Simulation summary

beta-B2O3 in Cmc21; first-order quasi-harmonic phonons in HSE06 (with r²SCAN's k-mesh correction); average linear thermal expansion coefficient at 300 K (HSE06) 3.4 ppm/°C; mean αL (HSE06, 300–1000 K) 6.1 ppm/°C; average Grüneisen parameter at 300 K (HSE06) 0.73; isochoric temperature derivative of pressure at 300 K from the HSE06 hybrid functional 1.79 MPa/K; HSE06 bulk modulus (Reuss average) at 300 K 174.5 GPa; heat capacity at constant pressure at 300 K by HSE06 55.5 J/(mol K) [expt.: bulk modulus 169 GPa (powder, synchrotron X-ray diffraction in a diamond anvil cell); B2O3 (amorphous): linear thermal expansion coefficient 15.5 10⁻⁶/K (298 K), Grüneisen parameter 0.35 (293 K), heat capacity 14.6 cal/(mol K) (298 K)]
In17Al18BP36 in Pm, element: B; r²SCAN, harmonic, at constant volume; lattice specific heat at 298 K in the harmonic approximation (r2SCAN) 1541 J/(mol K)
CaCu2 in #191; r²SCAN; convex hull distance ΔE_hull 41 meV atom⁻¹; energy of cohesion 3.36 eV per atom; DOS at EF 0.39 per eV per atom; γ_bare 2.76 mJ/(mol K²); theoretical density 4.79 g/cm^3
La2CoAg in #11; PBEsol+DMFT; γ 7.504 mJ/(mol K²)
MnHf(AsO4)2 in #119; r²SCAN+U; constant-volume heat capacity at 50 K 31 J/(mol K); constant-volume heat capacity at 100 K 95 J/(mol K); constant-volume heat capacity at 200 K 176 J/(mol K); constant-volume heat capacity at 298 K 218 J/(mol K); constant-volume heat capacity at 600 K 271 J/(mol K); constant-volume heat capacity at 1000 K 288 J/(mol K)
non-crystalline Ta69Ti21Zr10 (at.%); r²SCAN (remark: a learned potential made the glass; some cells are partly ordered); vibrational entropy at 300 K 4.68 k_B per atom; zero-point energy (ZPE) 25.3 meV atom⁻¹
Y2FeRh2Ir2B4 in #69; r²SCAN; convex hull distance ΔE_hull 46 meV atom⁻¹; energy of cohesion 6.42 eV per atom; DOS at EF 0.18 per eV per atom; γ_bare 4.6 mJ/(mol K²); theoretical density 10.02 g/cm^3; formation energy with SOC -0.702 eV per atom
CaZnFe(AsO4)2(O2) in #2; r²SCAN+U; lattice vibrational entropy at 50 K 21 J/(mol K); lattice vibrational entropy at 100 K 78 J/(mol K); lattice vibrational entropy at 200 K 200 J/(mol K); lattice vibrational entropy at 298 K 300 J/(mol K); lattice vibrational entropy at 600 K 519 J/(mol K); lattice vibrational entropy at 1000 K 699 J/(mol K)
TaAl in #187; r²SCAN; softest optical mode frequency at q = 0 (negative if unstable) 175.7 cm⁻¹; average linear CTE at 300 K 6.515 ppm/°C; linear thermal expansivity normal to the c-axis at 300 K 7.207 ppm/°C; linear thermal expansivity along c at 300 K 5.130 ppm/°C; Grüneisen parameter at 300 K 1.433; constant-pressure heat capacity at 300 K 46.68 J/(mol K) [expt.: TaAl (phase not stated): linear thermal expansion coefficient 11.43 10⁻⁶/K]
NbAl in #11; PBEsol+DMFT; γ 3.080 mJ/(mol K²)
CoP2 in Pnnm; r²SCAN; convex hull distance ΔE_hull 36 meV atom⁻¹; energy of cohesion 4.32 eV per atom; DOS at EF 0.28 per eV per atom; γ_bare 2.01 mJ/(mol K²); theoretical density 5.16 g/cm^3 [expt.: CoP2 (monoclinic, P21/c): density 5.08 g/cm³ (300 K)]
Cr5C2 in #15; r²SCAN; convex hull distance ΔE_hull 90 meV atom⁻¹; energy of cohesion 4.58 eV per atom; DOS at EF 0.64 per eV per atom; γ_bare 10.50 mJ/(mol K²); theoretical density 6.96 g/cm^3
La3Ni4Cu2 in #12; r²SCAN; convex hull distance ΔE_hull 8 meV atom⁻¹; energy of cohesion 4.48 eV per atom; DOS at EF 0.75 per eV per atom; γ_bare 15.84 mJ/(mol K²); theoretical density 7.71 g/cm^3
ZnGeF4 in #15; r²SCAN+rVV10; lattice vibrational entropy at 50 K 18.0 J/(mol K); lattice vibrational entropy at 100 K 54.0 J/(mol K); lattice vibrational entropy at 200 K 121.2 J/(mol K); lattice vibrational entropy at 298 K 171.0 J/(mol K); lattice vibrational entropy at 600 K 268.8 J/(mol K); lattice vibrational entropy at 1000 K 343.8 J/(mol K)
SbSiTe3 in R-3; r²SCAN+rVV10, quasi-harmonic to first order, at constant pressure, with the electrons' part, if any; constant-pressure heat capacity Cp at 300 K computed with the r2SCAN functional 118.5 J/(mol K)
Sc2Co3In9 in Cmcm; r²SCAN; convex hull distance ΔE_hull 118 meV atom⁻¹; energy of cohesion 3.24 eV per atom; DOS at EF 0.49 per eV per atom; γ_bare 16.1 mJ/(mol K²); theoretical density 7.94 g/cm^3
Ca2Mo3O8 in #186; r²SCAN+U; lattice vibrational entropy at 50 K 16 J/(mol K); lattice vibrational entropy at 100 K 56 J/(mol K); lattice vibrational entropy at 200 K 155 J/(mol K); lattice vibrational entropy at 298 K 243 J/(mol K); lattice vibrational entropy at 600 K 439 J/(mol K); lattice vibrational entropy at 1000 K 597 J/(mol K)
EuAg3P2S8 in #15; r²SCAN; convex hull distance ΔE_hull 2 meV atom⁻¹; energy of cohesion 3.55 eV per atom; DOS at EF 0.54 per eV per atom; γ_bare 17.8 mJ/(mol K²); theoretical density 4.14 g/cm^3
Sr3Pd3Cu2 in #63; r²SCAN; convex hull distance ΔE_hull 64 meV atom⁻¹; energy of cohesion 3.58 eV per atom; DOS at EF 0.42 per eV per atom; γ_bare 7.84 mJ/(mol K²); theoretical density 6.45 g/cm^3
Re2MoTe6 in #187; PBEsol+DMFT; γ 12.825 mJ/(mol K²)
Ca4Ga5As in #164; PET-MAD, harmonic, on a structure that the potential relaxed and DFT didn't; edge ratio ν_high/ν_low of the lowest-lying vibrational band gap predicted by an ML potential (1 for a gapless spectrum) 1.1; zero-point vibrational energy (ZPVE) from a machine-learning interatomic potential 27.4 meV atom⁻¹; harmonic lattice entropy at 298 K from ML force field phonons 364 J/(mol K)
BaMg3TiN4 in #8; r²SCAN; constant-volume heat capacity at 50 K 21.6 J/(mol K); constant-volume heat capacity at 100 K 62.1 J/(mol K); constant-volume heat capacity at 200 K 132.3 J/(mol K); constant-volume heat capacity at 298 K 170.1 J/(mol K); constant-volume heat capacity at 600 K 207.9 J/(mol K); constant-volume heat capacity at 1000 K 217.8 J/(mol K)
V2Te in #129; PBEsol+DMFT; γ 9.573 mJ/(mol K²)
Co2VSi in #225; r²SCAN; lattice vibrational entropy at 50 K 2.8 J/(mol K); lattice vibrational entropy at 100 K 19.6 J/(mol K); lattice vibrational entropy at 200 K 61.2 J/(mol K); lattice vibrational entropy at 298 K 94.4 J/(mol K); lattice vibrational entropy at 600 K 159.6 J/(mol K); lattice vibrational entropy at 1000 K 209.6 J/(mol K)